Calculations on CaSn₃Te₄ (Cmmm) with r2SCAN+rVV10 yield an elastic constant C11 of 82.7 GPa, an elastic constant C12 of 6.9 GPa, an elastic constant C13 of 47.3 GPa, an elastic constant C22 of 122 GPa, an elastic constant C23 of 6.9 GPa and an elastic constant C33 of 80.8 GPa.
With rVV10, we obtain for RuOF (P3m1) a mean density of states in a window of roughly ±0.2 eV centred on EF of 0.464 states/eV per atom, a Fermi-surface average of vF of 0.933 10⁵ m/s, a spin polarisation in the vicinity of the Fermi level of 33.27 % and a largest atomic spin magnetic moment of 0.586 Bohr magnetons.
With r2SCAN + SOC, we obtain for conduction electrons in WSeS (P6̄m2) (remark: The undoped crystal's own electrons and holes change the coefficient by 10 μV/K or more up to 10¹⁹ per cm³ at 900 K, and the second set's often at heavier doping and lower temperature too. Those values hang on the gap, and on giving electrons and holes the same relaxation time. r2SCAN usually makes a gap too narrow. HSE06 gives these bands a gap of 0.98 eV) a Seebeck coefficient at 900 K and a carrier concentration of 1e+18 cm⁻³ of -265 uV/K, a Seebeck coefficient at 900 K and a carrier concentration of 1e+19 cm⁻³ of -409 uV/K, a Seebeck coefficient at 900 K and a carrier concentration of 1e+20 cm⁻³ of -234 uV/K and a Seebeck coefficient at 900 K and a carrier concentration of 1e+21 cm⁻³ of -102 uV/K.
Calculations on CsTaAs₂ (101) (I4̄2d) with r2SCAN (remark: perhaps lowered by a distortion) yield a γ_surf of 0.55 J m⁻².
With HSE06, we obtain for UHSe (P-6m2) a computed spin-resolved band gap (one channel) of 3.00 eV.
With r2SCAN, we obtain for InGa2N3 (Cmc21) an energy separation between the two highest valence bands of 0.00 eV.
With r2SCAN, we obtain for IrSb₃ (Im3̄) a B/G ratio of 1.57, a longitudinal sound velocity vL of 4.68 km/s, a speed of sound (transverse waves) of 2.75 km/s, an average speed of sound of 3.04 km/s, a Debye characteristic temperature of 309 K and a minimum lattice thermal conductivity of 0.66 W m-1 K-1. Experimentally, it has a longitudinal speed of sound of 4675 m/s, or 4.675 km/s (skutterudite, 298 K, ultrasonic), a transverse speed of sound of 2717 m/s (skutterudite, 298 K, ultrasonic), a mean speed of sound of 3.015 km/s and a Debye temperature of 303 K (skutterudite).
With HSE06, we obtain for CaMo₆Te₆ (P6̄) a computed band gap Eg of 0.00 eV.
With r2SCAN, we obtain for MnV₂Se₂S₂ (C2/m) a band-gap shift per unit pressure of -11.2 meV/GPa, a computed band gap volume deformation potential of 0.80 eV, a computed aV (lowest direct gap) of 1.10 eV, a d ln M/d ln V of 0.47 and a K of 71.9 GPa.
Calculations on ordered Cs₁.₅K₁.₅Bi (P3m1) with HSE06 yield a computed band gap Eg of 0.42 eV.
With r2SCAN, we obtain for Ga₁₂O₁₇ (C2/m) a G of 76 GPa and a Young modulus of 198 GPa.
Calculations on Ga6Sb3SeS2 (C2/m) with HISS yield a V/N of 21.0 Å³/atom.